First-principles data

In the lab, unstrained CaS (Fm-3m) shows a volume of 23.03 Å³/atom (diffraction). When rock-salt CaS (space group Fm-3m) (+1.6% biaxial strain in the (111) plane) is calculated with DFT-PBEsol, the volume is 22.8 Å³/atom. When Li₈BaCd (space group R3m) is calculated with r2SCAN+rVV10, the volume is 25.4 Å³/atom. We ran DFT-HSE06 on Li2CdHfS4 (space group Pmn21) and found that its volume is 23.1 Å³/atom. Measurements on unstrained Y2C (R-3m) find a volume of 22.71 Å³/atom (diffraction). When diyttrium carbide (space group R3̄m) (ε_[0001] = -3%, uniaxial) is calculated with DFT-r2SCAN, the volume is 22.6 Å³/atom. We ran DFT-PBEsol on La₄PSe₃ (space group Pm3̄m) and found that its volume is 27.1 Å³/atom. In the lab, HfOs (Pm-3m) shows a volume of 16.99 Å³/atom (diffraction). We ran DFT-r2SCAN on HfOs (space group Pm3̄m) and found that its volume is 17.1 Å³/atom. When KLiZnO₂ (space group C2/m) is calculated with DFT-r2SCAN, the volume is 12.7 Å³/atom. We ran DFT-PBEsol on TiTa₂N₃ (space group P6̄m2) and found that its volume is 10.3 Å³/atom. We ran r2SCAN+rVV10 on LiInGeS₄ (space group Pc) and found that its volume is 23.1 Å³/atom. When IBr5Cl4 (space group I4) is calculated with rev-vdW-DF2, the volume is 34.9 Å³/atom. Measurements on ZrBi (Cmcm) find a volume of 24.80 Å³/atom (293 K, diffraction). When ZrBi (space group P6₃/mmc) is calculated with DFT-PBE, the volume is 27.6 Å³/atom. We ran PET-OMat-S (machine-learned potential) on CoNiIn (space group P3m1) and found that its volume is 13.9 Å³/atom. Measurements on Nb (Im-3m) find a volume of 18.07 Å³/atom (diffraction). We ran PET-OMAD-S (machine-learned potential) on Nb (space group Im-3m) and found that its volume is 17.5 Å³/atom. We ran DFT-r2SCAN on ErIr₂In (space group P6₃/mmc) and found that its volume is 19.4 Å³/atom. When TiS2 (C2/m) is measured, the volume is 39.12 Å³/atom (diffraction). We ran GFN1-xTB (tight binding) on TiS2 (space group Pbcn) and found that its volume is 17.6 Å³/atom. We ran DFT-r2SCAN on Li₁₃Mg₈Cu₁₅Sb₄ (space group P3̄m1) and found that its volume is 16.1 Å³/atom.